crystal & space group & case & method & remark & result & experiment \\
\hline
BaZrTeO6 & P312 & - & HSE & - & calculated bandgap energy 4.4 eV & - \\
Bi2Sn3Te6 & R-3m & - & HSEsol & - & volume per atom 32 Å3/atom & - \\
InMg₂Sr₅ & Pbam & - & r²SCAN & - & incompressibility 18 GPa & - \\
MnAg₂RbBr₆ & P1 & - & r2SCAN+U+rVV10 & - & shortest Mn–Br distance 2.56 Å; shortest Ag–Br distance 2.61 Å; shortest Rb–Br distance 3.34 Å & - \\
Al₄GaPd₃Sr₂ & P4̄m2 & - & r²SCAN & - & interband imaginary permittivity ε″ at 3 eV 4.8; interband imaginary permittivity ε″ at 5 eV 5.0 & - \\
FeGdO₃ & Pnma & - & HSE06+D3 & - & calculated E_g^dir 3.63 eV & band gap = 2.21 eV (powder, UV-vis absorption) \\
NpB₂C & R3̄m & - & r²SCAN & - & average Bader volume per Np atom 18.0 Å^3; average Bader volume per B atom 7.4 Å^3; average Bader volume per C atom 12.8 Å^3 & - \\
ordered BaIn₂.₅Al₁.₅ & C222 & tin incorporated on the aluminum sublattice (5-fold site), 1 in every 9 substituted & MACE-MPA-0 (machine-learned potential) & - & substitutional energy -0.2 eV & - \\
LaRb₃As₂O₆ & P3̄m1 & - & r²SCAN & - & conduction-band density-of-states effective mass 4.8 m₀; electron effective density of states (Nc) at 300 K 2.7e+20 cm⁻³; energy of the next conduction band above the lowest one 0.31 eV; effective mass of holes 1.9 m₀; density of states effective mass of holes 3.8 m₀; effective valence band density of states (300 K) 1.9e+20 cm⁻³ & - \\
Bi2MgCoO6 & P21/c & - & r2SCAN+U & - & electric field gradient (EFG) V_zz at bismuth nuclei -12.6 ×10²¹ V/m²; asymmetry parameter of the electric field gradient at Bi 0.34; abs(C_Q) for Bi 128 MHz; frequency of the uppermost Bi NQR line 21.2 MHz; electric field gradient (EFG) V_zz at magnesium nuclei 0.45 ×10²¹ V/m²; asymmetry parameter of the electric field gradient at Mg 0.78 & - \\
SnH₂F₄ & Cc & - & r2SCAN+rVV10 shifted to the HSE06 gap & - & refractive index in the long-wavelength limit 1.58; electronic dielectric constant 2.50; refractive index at 589 nm 1.61; optical anisotropy Δn in the long-wavelength limit 0.066; birefringence at 589 nm 0.072; Abbe number (ν_d) 33 & - \\
Cr₃MnLi₄O₈ & C2/m & - & r2SCAN+U & - & net spin moment 0.0 μ_B/atom & - \\
Sn₄InAg₃Ca₂ & P4̄m2 & Mössbauer hyperfine parameters of 119Sn & r²SCAN & - & site-averaged isomer shift δ_IS (CaSnO₃ or SnO₂ reference) 2.01 mm/s & - \\
PdMg₂F₈ & C2/m & - & r²SCAN & - & ΔE_f -2.7 eV per atom & - \\
Mn₃Cr & P4̄m2 & - & r²SCAN & - & interband imaginary permittivity ε″ at 3 eV 17; interband imaginary permittivity ε″ at 5 eV 8.6 & - \\
Au₂KCs₃P₂ & Pm & neutral interstitial fluorine, 32-atom host supercell & EV93 & - & net magnetic moment of the simulation cell (spin only) 0.915 Bohr magnetons; largest single-site spin moment (m_max) 0.156 Bohr magnetons & - \\
VTaO₄ & C2/m & T/K = 300 & r2SCAN+U & - & median mean free path (MFP) of heat-conducting phonons 66 nm; median group velocity of heat-carrying phonons 3.0 km s⁻¹; thermal-conductivity-weighted median phonon lifetime 18 ps & - \\
ScHfIrZn & F-43m & - & r²SCAN & - & Sc 3d orbital occupancy per atom 2.0; E_F-referenced center of mass of the occupied Sc 3d partial DOS -2.58 eV; Hf 5d orbital occupancy per atom 3.3; E_F-referenced center of mass of the occupied Hf 5d partial DOS -2.67 eV; Ir 5d orbital occupancy per atom 8.0; E_F-referenced center of mass of the occupied Ir 5d partial DOS -3.30 eV & - \\
RbHgF₃(110) deposited on MgF₂(110) & - & - & r2SCAN+rVV10 & - & work of separation per unit area 1.05 J/m²; shortest distance across the interface 1.93 Å; dipole potential step across the interface -0.89 eV & - \\
V₄SrO₉ & P4/n & temperature: 300 & HSE & without scattering by spins & κ_ph at 300 K along the most thermally conductive direction, from the BTE at the HSE06 level 7.77 W/m-K; isotopically pure mean κ_L at 300 K (HSE06, BTE) 6.19 W/m-K; lattice thermal conductivity κ_a at 300 K (Boltzmann transport, HSE06 hybrid functional) 7.77 W/m-K; bb component of the lattice thermal conductivity tensor at 300 K (BTE with HSE06 force constants) 7.77 W/m-K; c-axis lattice thermal conductivity at 300 K from the Boltzmann transport equation with HSE06 2.94 W/m-K & - \\
sapphire (Al₂O₃) & - & lanthanum incorporated on the aluminum sublattice adjacent to interstitial hydrogen & HSE & - & (2+/+) double donor level above the valence band 0.43 eV; (2+/+) double donor level below the conduction band 7.68 eV; (+/-) transition level above the valence band 5.64 eV; (+/-) transition level below the conduction band 2.46 eV & - \\
thortveitite-type Y₂Si₂O₇ & - & nickel incorporated on the yttrium sublattice & HSE & - & (0/-) acceptor level above the valence band 0.86 eV; (0/-) acceptor level below the conduction band 5.73 eV; (-/2-) double acceptor level above the valence band 5.53 eV; (-/2-) double acceptor level below the conduction band 1.06 eV & - \\
amorphous Mg45Ca36Zr19 & - & - & r²SCAN & a learned potential made the glass; the alloy has partly unmixed & specific mass 2.38 g/cc & - \\
Al₃MnZr₃Ge₂ & P6̄2m & - & r²SCAN & - & net spin moment 0.0 μ_B/atom & - \\